Simulation summary

Compound	Space group	System	Method	Remark	V/N [Å3/atom]	experimental value
BaEuGa4O8	Imm2	-	r2SCAN	-	14.6	-
CaLaCoNbO6	Pc	-	r2SCAN+U	-	12.4	-
TaPt2	Immm	at 6 GPa	r2SCAN-L	-	15.7	TaPt2 (Cmcm) at ambient pressure: volume 15.90 Å³/atom (diffraction)
RuGa2	P4/mmm	-	r2SCAN	-	16.2	-
AgGaOS	P21/c	-	GAM	-	20.1	-
Y6Cu2Ga	Immm	-	r2SCAN	-	25.8	-
BeCu2GeS4	I-4	(001) in-plane biaxial strain of -1.5%	PBEsol	-	16.7	-
Pt2B	P63/mmc	-	r2SCAN	-	12.8	-
ordered Hf2.5Ti0.5Sn	I4/mmm	-	HSE06	-	21.2	-
TiCo2Pt	P4/mmm	-1.5% biaxial strain in the (001) plane	r2SCAN	doubtful	12.7	-
Hf2N2Te	P63/mmc	-	rev-vdW-DF2	-	16.2	-
Mg15Ga	P-6m2	-	r2SCAN	-	22.0	-
Sn0.741Hf0.259Se2	P-3m1	randomly mixed alloy	r2SCAN+rVV10	-	26.3	-
C12H10Cl2ZnN2O4	P-1	-1.5% uniaxial strain along [100]	HSE06+D3	-	10.4	-
Ca2GdTaO6	P21	-	r2SCAN	-	13.2	-
Ta2Fe5SiB2	P4/mbm	-	r2SCAN	-	10.5	-